First-principles data

According to PBEsol, harmonic, at constant volume, YCoAl5 in P4/mmm, tetragonal (element: Al) has a harmonic heat capacity at 298 K by PBEsol of 155.4 J/(mol K).

At the GGA-PBEsol level, fluorite-type LuH2 shows a lowest optical phonon at the zone centre (negative if imaginary) of 1000 cm⁻¹, a mean linear thermal expansion coefficient at 300 K of 5.854 10⁻⁶/K, a mean Grüneisen parameter at 300 K of 0.990, a heat capacity at constant pressure at 300 K of 32.28 J/(mol K) and an entropy at 298.15 K of 44.28 J/(mol K).

At the PET-OMAD-S (machine-learned potential) level, beta-Y2Si2O7 in C2/m, monoclinic shows a lowest optical phonon at the zone centre (negative if imaginary) of 111.0 cm⁻¹, a mean linear thermal expansion coefficient at 300 K of 1.452 10⁻⁶/K, a mean Grüneisen parameter at 300 K of 0.267, a heat capacity at constant pressure at 300 K of 191.6 J/(mol K) and an entropy at 298.15 K of 188.0 J/(mol K). As measured, it has a linear thermal expansion coefficient of 4 10⁻⁶/K (powder, 293.15 to 1473.15 K, high-temperature X-ray diffraction).

According to PET-OMAD-S (machine-learned potential), B2AlAs3 in I-4m2, tetragonal has a lowest optical phonon at the zone centre (negative if imaginary) of 103.5 cm⁻¹, a mean linear thermal expansion coefficient at 300 K of 4.579 10⁻⁶/K, a thermal expansion coefficient across the c axis at 300 K of -1.679 10⁻⁶/K, a thermal expansion coefficient along the c axis at 300 K of 17.09 10⁻⁶/K, a mean Grüneisen parameter at 300 K of 0.724 and a heat capacity at constant pressure at 300 K of 117.24 J/(mol K).

According to a learned potential, harmonic, at constant volume, on a structure that the potential relaxed and DFT didn't, BaSr4O5 in I4/mmm, tetragonal has a harmonic heat capacity at 298 K by a learned potential of 225 J/(mol K).

According to PET-OMAD, quasi-harmonic to first order, at constant pressure (on a structure that the potential relaxed and DFT didn't), ZrNiAl in P-62m has a heat capacity at constant pressure at 300 K by a learned potential of 70.5 J/(mol K).

According to PET-OMAD-S (machine-learned potential), A15 Mo3Ge in Pm-3n has a mean linear thermal expansion coefficient at 300 K of 6.389 10⁻⁶/K, a mean Grüneisen parameter at 300 K of 1.723, a heat capacity at constant pressure at 300 K of 93.24 J/(mol K) and an entropy at 298.15 K of 113.00 J/(mol K).

At the PET-OMAD-S (machine-learned potential) level, luzonite-type InGa3P4 shows a mean linear thermal expansion coefficient at 300 K of 4.911 10⁻⁶/K, a mean Grüneisen parameter at 300 K of 0.640, a heat capacity at constant pressure at 300 K of 177.92 J/(mol K) and an entropy at 298.15 K of 229.84 J/(mol K).

According to PET-OMAD-S (machine-learned potential), FeSi-type RuSi in P213 has a lowest optical phonon at the zone centre (negative if imaginary) of 138.1 cm⁻¹, a mean linear thermal expansion coefficient at 300 K of 5.651 10⁻⁶/K, a mean Grüneisen parameter at 300 K of 1.212, a heat capacity at constant pressure at 300 K of 43.88 J/(mol K) and an entropy at 298.15 K of 48.26 J/(mol K).

At the PET-OMAD-S (machine-learned potential) level, PbFCl-type BaFCl (at 3 GPa) shows an entropy at 298.15 K of 101.67 J/(mol K).

According to PBEsol, harmonic, at constant volume, AgBiSnSe3 in P3m1, trigonal (element: Ag) has a harmonic heat capacity at 298 K by PBEsol of 147.0 J/(mol K).

According to r²SCAN, harmonic, GdAg2In in Fm-3m, cubic has a vibrational entropy at 298 K by r2SCAN of 191.6 J/(mol K), a lowest phonon among the waves that double the cell (negative if imaginary) by r2SCAN of 17 cm⁻¹, a highest phonon at Γ without the LO shift by r2SCAN of 131 cm⁻¹, a mean phonon frequency by r2SCAN of 91 cm⁻¹, a zero-point energy by r2SCAN of 16.9 meV per atom and a frequency of the most imaginary phonon by r2SCAN (negative, or 0 if there is none) of 0 cm⁻¹.

According to a learned potential, harmonic, on a structure that the potential relaxed and DFT didn't, TaH in Cccm (element: H) has a ratio of the lowest phonon gap's upper edge to its lower (1 if there is no gap) by a learned potential of 5.29, a zero-point energy by a learned potential of 140.8 meV per atom, a vibrational entropy at 298 K by a learned potential of 37.6 J/(mol K), a mean frequency of H's vibrations by a learned potential of 1376 cm⁻¹ and a root-mean-square displacement of H along one axis at 298 K by a learned potential of 0.122 Å.

According to PET-MAD, harmonic, at constant volume, on a structure that the potential relaxed and DFT didn't, ThB2P2O10 in Pc has a harmonic heat capacity at 298 K by a learned potential of 228 J/(mol K).

According to r²SCAN, quasi-harmonic to first order, at constant pressure, with the electrons' part, if any, Li2TmZn4 in P63/mmc, hexagonal has a heat capacity at constant pressure at 300 K by r2SCAN of 167.3 J/(mol K).

At the harmonic phonons (r²SCAN+U, with PBE+U's Born charges) level, LiCrO2 in P4/mmm, tetragonal shows a ratio of the lowest phonon gap's upper edge to its lower (1 if there is no gap) by r2SCAN+U of 1, a zero-point energy by r2SCAN+U of 77.6 meV per atom, a vibrational entropy at 298 K by r2SCAN+U of 52.8 J/(mol K) and a harmonic heat capacity at 298 K by r2SCAN+U of 71.2 J/(mol K).

According to PET-OMAD-S (machine-learned potential), rocksalt LiI has a mean linear thermal expansion coefficient at 300 K of 36.44 10⁻⁶/K, a mean Grüneisen parameter at 300 K of 1.542, a heat capacity at constant pressure at 300 K of 50.20 J/(mol K) and an entropy at 298.15 K of 83.50 J/(mol K). Experimentally, it has a linear thermal expansion coefficient of 59.4 10⁻⁶/K (293 K), a Grüneisen parameter of 2.19 (NaCl structure, from thermal data), a heat capacity of 11.97 cal/(mol K) (298 K) and a standard entropy of 85.7 J/(mol K) (298 K).

At the PBEsol+DMFT at 600 K with a fixed double counting, paramagnetic level, cubic NiSe2 (double counting: fixed, kelvin: 600) shows a paramagnet's gap by DMFT of 0.0 eV, a mass enhancement by DMFT of 1.6, an electronic heat capacity coefficient γ by DMFT, per formula unit of 8.7 mJ/(mol K²), a paramagnet's largest lasting local moment along one axis by DMFT of 0.3 μB and a largest instantaneous local moment along one axis by DMFT of 1.09 μB. In experiments on NiSe2 (Pa-3), the Sommerfeld coefficient is 8.49 mJ/(mol K²) (by heat capacity).

At the PBEsol, quasi-harmonic to first order, at constant pressure, with the electrons' part, if any level, DyPtGa in Pnma shows a heat capacity at constant pressure at 300 K by PBEsol of 75.0 J/(mol K).

According to a learned potential, harmonic, at constant volume, on a structure that the potential relaxed and DFT didn't, Be4SiN4 in Pmm2, orthorhombic has a harmonic heat capacity at 298 K by a learned potential of 108.9 J/(mol K).

According to r²SCAN, harmonic, at constant volume, CaNiH3 in Pm-3m, cubic has a harmonic heat capacity at 298 K by r2SCAN of 63.5 J/(mol K).

At the PBEsol, harmonic, at constant volume level, Ir2BeGe2 in P-3m1, trigonal (element: Ge) shows a harmonic heat capacity at 298 K by PBEsol of 115.0 J/(mol K).

At the a learned potential, harmonic, at constant volume, on a structure that the potential relaxed and DFT didn't level, ZrTi4Tc3 in P4/mmm, tetragonal shows a harmonic heat capacity at 298 K by a learned potential of 185.6 J/(mol K).

At the PBEsol, quasi-harmonic to first order, at constant pressure, with the electrons' part, if any level, DyMg5CuAg3 in R3m, rhombohedral shows a heat capacity at constant pressure at 300 K by PBEsol of 248 J/(mol K).